Calculations on AgCd (space group Pm$\bar{3}$m, no. 221) with DFT-PBE yield a bulk modulus of 75 GPa.
Calculations on Al (space group Fm-3m) (at 3 GPa) with DFT (LDA) yield a density of states within about 0.2 eV of the Fermi level of 0.384 states/eV per atom and a mean Fermi velocity of 14.93 10⁵ m/s.
With DD-r²SCANH with spin-orbit coupling, we obtain for Mg2CdP2 (space group P-3m1) an excess of the least direct gap over the band gap by DD-r2SCANH of 0.83 eV.
Calculations on IrRhAl$_2$ (space group P3m1, no. 156) with PET-OMat-S (machine-learned potential) yield a bulk modulus of 157 GPa.
Calculations on rutile MoO2 (space group P42/mnm) with AM05 yield a computed band gap of 0.00 eV.
Calculations on ScPtP (space group Pnma) with DFT-r2SCAN yield a volume of 15.8 Å³/atom.
When ZnS (P63mc) is measured, the volume is 19.81 Å³/atom (diffraction). With DFT-r2SCAN, we obtain for hexagonal zinc sulphide a volume of 19.6 Å³/atom.
In experiments on AgInO2 (3-layer polytype, R-3m), the smallest direct gap is 3.0 eV (powder, diffuse reflectance). Calculations on 2H delafossite silver indium oxide with WC yield a computed smallest direct gap of 0.895 eV.
Calculations on a 2D slab of titanium trisulfide (space group P2$_1$/m, no. 11) (2 ML) with PBE+D3(BJ) yield a cleavage energy of 0.47 J/m2.
With DFT-PBEsol, we obtain for RhPtAl$_2$ (space group P4/mmm, no. 123) a density of 10.63 g/cm³, a mean distance to the nearest neighbour of 2.606 Å, a lattice constant a of 3.091 Å, a lattice constant c of 5.751 Å and a mean distance from the Pt site to its 8 nearest neighbours of 2.637 Å.
With DFT-r2SCAN, we obtain for Pd6SiP (space group Amm2) a net moment of 0.00 μB/atom.
With DFT-HSE06, we obtain for indium monosulfide (space group P4$_2$/m, no. 84) an energy above competing phases of 41 meV/atom.
In the lab, TaC (Fm-3m) at ambient pressure shows a bulk modulus of 330 GPa. Calculations on rock-salt TaC (space group Fm-3m) (at 5 GPa) with DFT-PBEsol yield a bulk modulus of 368 GPa.
Calculations on BeGeN$_2$ (space group Pmc2$_1$, no. 26) with r²SCAN, with polar phonons by Feynman's polaron yield a mass of the electrons' large polaron of 0.339 mₑ and a mass of the holes' large polaron of 1.341 mₑ.
With r²SCAN+U+rVV10, we obtain for Mn$_2$Pt$_3$O$_8$ (space group C2/m, no. 12) a largest atomic moment of 4.04 μB, a magnetisation of 0.00 T and a lead of parallel spins over the best other order of -10 meV per magnetic atom.
With MACE-MPA-0+D3(BJ) (machine-learned potential), we obtain for a 2D slab of In$_4$Se$_3$S (space group C2/m, no. 12) (1 ML) a cleavage energy of 0.30 J/m2.
With HSEsol, we obtain for a 2D slab of 3R-MoSSe (2 ML) a computed smallest direct gap of 1.607 eV.
Calculations on Nd$_6$Ti$_8$O$_{25}$ (space group P$\bar{1}$, no. 2) with DFT-r2SCAN yield a density of 5.56 g/cm³ and an energy above competing phases of 30 meV/atom.
With DFT-r2SCAN, we obtain for Zr$_2$TiTl (space group P4/mmm, no. 123) a volume of 21.5 Å³/atom.
Calculations on In$_3$AlTe$_6$ (space group Cm, no. 8) with DFT-r2SCAN yield a shear modulus of 8 GPa and a Young's modulus of 20 GPa.
Calculations on Tc6IrSi (space group P-6m2) with DFT-r2SCAN yield a volume of 13.9 Å³/atom.
When Zr5Si3 (P63/mcm) is measured, the density is 5.9 g/cm³. With DFT-PBEsol, we obtain for Mn5Si3-type Zr$_5$Si$_3$ (space group P6$_3$/mcm, no. 193) a density of 5.98 g/cm³ and a states at Fermi level of 0.39 per eV per atom.
Calculations on ZrGeSb (space group Pnma, no. 62) with r²SCAN, from the optical spectrum yield a plasma energy of the free electrons of 3.46 eV.
With HSE with spin-orbit coupling, exact exchange interpolated by composition, we obtain for AlGa$_2$InSb$_4$ strained by +2% a height of the lowest X or L valley of 0.149 eV.